Q: What does PBEsol give for silver aluminum telluride (AgAlTe$_2$) (P$\bar{4}$m2, #115) (remark: without LO-TO splitting)?
A: The maximum zone-center phonon frequency (no LO-TO splitting) is 336 cm^-1.

Q: What does HSE06 give for a Ti interstitial defect (Ti$_{\mathrm{i}}$) in amorphous silicon-oxygen (33.3 at.% Si and 66.7 at.% O) (remark: this method failed its lab check; a learned potential made the glass; HSE06 spreads holes too much in silica)?
A: The site-to-site standard deviation of the ε(+2/+1) transition level relative to the valence band maximum is 0.29 eV, the site-to-site standard deviation of the ε(+1/0) transition level relative to the valence band maximum is 0.56 eV and the site-to-site standard deviation of the ε(+2/0) transition level relative to the valence band maximum is 0.31 eV.

Task: estimate the r2SCAN0 result for PbFCl-type bismuth oxybromide.
Answer: volume 21.6 Å3/atom
In experiments on BiOBr (P4/nmm), the volume is 20.64 Å³/atom (diffraction).

Task: estimate the r²SCAN result for BaCu$_2$Si$_2$O$_7$ (Pnma, #62).
Answer: net magnetic moment μ 0.00 μB/atom

Task: estimate the r²SCAN result for LaIr6Sn4 (P-6m2).
Answer: volume-normalized absorption cross section of a small nanosphere in water (400–700 nm) 14 μm²/μm³ and volume-normalized absorption cross section of a small nanosphere in water (700–1350 nm) 4.5 μm²/μm³

Task: estimate the an optimally tuned hybrid with spin-orbit coupling result for AgHg2BS4 (Pmn21).
Answer: calculated band gap E$_g$ 1.77 eV

Task: estimate the PBEsol result for Ti$_2$Ru$_3$Bi$_2$ (R3m, #160) (remark: doubtful: the gap is so narrow that the bands may be inverted).
Answer: electron band mass 0.73 m_0

Q: What does r2SCAN shifted to the HSE06 gap give for Ba4Zr3TiO12 (I4mm)?
A: The lowest photon energy with direct absorption coefficient α$_{dir}$ ≥ 1 μm⁻¹ is 4.43 eV, the calculated absorption onset relative to the band gap is 0.28 eV, the lowest photon energy with direct absorption coefficient α$_{dir}$ ≥ 10 μm⁻¹ is 4.88 eV, the direct optical absorption coefficient α at λ = 589 nm is 0.00 per μm and the maximum theoretical PV efficiency for a 0.5-micrometer-thick absorber (direct absorption only) is 0.0 %.

Q: What does r²SCAN give for CaPd4SnP2 (P4/mmm)?
A: The D(E$_F$) is 0.38 per eV per atom.

Q: What does r2SCAN+rVV10 with HSE06 band edges give for triclinic HfZrO$_4$(001) [baddeleyite (001)] contacted by hexagonal BaAg$_5$(11$\bar{2}$1) (remark: this method failed a lab check: a barrier's change between two metals on one substrate)?
A: The Schottky barrier Φ$_n$ is 1.11 eV and the Schottky barrier Φ$_p$ is 4.26 eV.

Task: estimate the r2SCAN with HSE06 band edges result for Sr-site Li (Li$_{\mathrm{Sr}}$) in ordered Ba$_{0.5}$Sr$_{0.5}$O (R$\bar{3}$m, #166) (optimal growth conditions for forming the defect).
Answer: formation energy in the +1 charge state with the Fermi level at the valence band maximum 1.39 eV, formation energy in the 0 charge state with the Fermi level at the valence band maximum 1.96 eV and formation energy in the -1 charge state with the Fermi level at the valence band maximum 2.77 eV

Q: What does HSE06 give for Ta$_3$AsTe$_3$ (P6$_3$/m, #176)?
A: The calculated band gap E$_g$ is 0.00 eV.